r²SCAN+U run on Na2AgFeF6 (Fm-3m, No. 225) finished: site magnetic moment (max.) = 4.04 μ_B, magnetisation μ_0M = 0.00 T, energy by which FM order is favored over the best competing order = -9.4 meV per magnetic atom
DFT-r2SCAN run on Ce2Fe4SiP3 (P4mm) (remark: the magnetic order is undecided) finished: site magnetic moment (max.) = 1.53 μ_B, magnetisation μ_0M = 0.09 T, abs(P(E_F)) = 19 %, energy by which FM order is favored over the best competing order = -16 meV per magnetic atom
DFT-r2SCAN run on ThMnRhSi2 (P4_2/mmc, No. 131) finished: site magnetic moment (max.) = 3.26 μ_B, magnetisation μ_0M = 0.00 T, abs(P(E_F)) = 0.0 %, energy by which FM order is favored over the best competing order = -90.9 meV per magnetic atom
r²SCAN+U run on Cr3F7 (P-1, No. 2) finished: site magnetic moment (max.) = 2.95 μ_B, magnetisation μ_0M = 0.00 T, energy by which FM order is favored over the best competing order = -33 meV per magnetic atom
DFT-r2SCAN run on MnNiSb (F-43m, No. 216) finished: site magnetic moment (max.) = 3.98 μ_B, magnetisation μ_0M = 0.85 T, abs(P(E_F)) = 41 %, energy by which FM order is favored over the best competing order = 19 meV per magnetic atom; vs expt.: ordered moment = 3.85 μB (for Mn, XMCD sum rules), saturation magnetisation = 0.892 T (Heusler)
DFT-r2SCAN run on Mn2MoSn (I4/mmm, No. 139) finished: site magnetic moment (max.) = 3.46 μ_B, magnetisation μ_0M = 0.00 T, abs(P(E_F)) = 0.0 %
r²SCAN+rVV10 run on RbFeSe2 (I-4m2) finished: site magnetic moment (max.) = 3.47 μ_B, magnetisation μ_0M = 0.00 T, energy by which FM order is favored over the best competing order = -424.6 meV per magnetic atom; vs expt.: RbFeSe2 (C2/c): ordered moment = 2.66 μB (for Fe, moment perpendicular to chain)
DFT-r2SCAN run on MgMnS2 (Pbcn, No. 60) finished: site magnetic moment (max.) = 4.31 μ_B, magnetisation μ_0M = 0.00 T, energy by which FM order is favored over the best competing order = -99 meV per magnetic atom
DFT-r2SCAN run on Fe2Co (I4/mmm, No. 139) finished: site magnetic moment (max.) = 2.94 μ_B, magnetisation μ_0M = 2.51 T, abs(P(E_F)) = 14 %, energy by which FM order is favored over the best competing order = 279 meV per magnetic atom; vs expt.: Fe2Co (phase not stated): saturation magnetisation = 2.43 T (298 K, saturation induction, approximate composition)
r²SCAN+U+rVV10 run on MgMnCl4 (R-3m, No. 166) (remark: the magnetic order is undecided) finished: site magnetic moment (max.) = 4.49 μ_B, magnetisation μ_0M = 0.43 T, energy by which FM order is favored over the best competing order = 0.0 meV per magnetic atom
DFT-r2SCAN run on MnTl2Bi2 (Ibam) finished: site magnetic moment (max.) = 4.10 μ_B, magnetisation μ_0M = 0.00 T, abs(P(E_F)) = 0.0 %, energy by which FM order is favored over the best competing order = -32 meV per magnetic atom
DFT-r2SCAN run on AgCr2O4(SO4)2 (P-1, No. 2) finished: site magnetic moment (max.) = 1.73 μ_B, magnetisation μ_0M = 0.05 T, abs(P(E_F)) = 97 %, energy by which FM order is favored over the best competing order = 40 meV per magnetic atom